| Compound | Symmetry | Case | measured | Theory | Remark | Result |
|---|---|---|---|---|---|---|
| MnSnCl₄ | Pmn2₁ | - | - | r²SCAN+U+rVV10 | - | energy above the convex hull 78 meV per atom; ρ 3.33 g cm⁻³; formation energy with SOC -1.305 eV per atom |
| LaCu2GeSi | I4mm | - | - | HSE06 | - | second-order elastic constant C33 151.7 GPa; second-order elastic constant C44 82.75 GPa; Poisson's ratio (Hill) 0.237; v_L (polycrystal) 5.250 km/s; isotropic aggregate V_S 3.083 km/s; θ_D^el 390.6 K |
| K₂BaMo₂O₈ | R-3m | ε_[1-100] = -2%, uniaxial | - | PBEsol | - | frequency of the lowest Γ-point optical mode (negative values denote imaginary frequencies) -39.22 1/cm; mean clamped-ion dielectric constant 3.147; direction-averaged n(0) 1.774 |
| Hf₂TiFe₃ | P4/mmm | - | - | r2SCAN | - | average Bader volume per Hf atom 13.4 Å³; average Bader volume per Ti atom 10.1 Å³; average Bader volume per Fe atom 16.7 Å³ |
| FeCN2 | P63/mmc | - | a = 3.269, c = 9.401 Å (293 K, diffraction) | r2SCAN | not the ground state | ρ 3.855 g cm⁻³; average nearest-neighbor distance 1.463 Å; unit cell dimension a 3.148 Å; cell length c 9.622 Å; mean Fe-site bond distance (CN = 6) 2.165 Å |
| MgWRu₂ | P4/mmm | - | - | r2SCAN | - | density of states at the Fermi energy including spin-orbit interaction 0.33 per eV per atom; atomization energy per atom with SOC 5.51 eV per atom |
| Rh₂Zn₃ | I4/mmm | spin-orbit: if heavy | - | isotropic Eliashberg theory in r²SCAN | - | r2SCAN-based isotropic Migdal–Eliashberg critical temperature corrected for spin-orbit interaction where applicable 0.0 K |
| monoclinic ZrO2 | P21/c | Sr on Zr's site next to Ti on Zr's site | - | PBE0 | - | (2-/3-) level relative to the valence band maximum 4.73 eV |
| Sc₂O₂Te | P2₁/m | - | - | r²SCAN+rVV10 | - | net magnetization 0.00 μB/atom |
| Sr₅Bi₂O₂ | P4/mmm | free carriers (electrons) | - | HSE06 with spin–orbit coupling | - | peak thermoelectric power factor per relaxation time at 300 K 3.5 ×10¹⁰ W/(m K² s); peak thermoelectric power factor per relaxation time at 600 K 8.4 ×10¹⁰ W/(m K² s); peak thermoelectric power factor per relaxation time at 900 K 14 ×10¹⁰ W/(m K² s) |
| Y₈GaP₃Se₄ | R-3m | - | - | r2SCAN | - | DOS-weighted average of E − E_F over occupied P 3p states -3.23 eV; per-atom electron population of the occupied Se(4p) states 4.7; DOS-weighted average of E − E_F over occupied Se 4p states -4.59 eV |
| ordered Cd₀.₂Mg₀.₈O | I-4m2 | strained +2.25% in shear between [001] and [100] | - | LDA | - | total energy per atom referenced to zero strain 1.146 meV per atom; shear component of the stress tensor 1.310 GPa |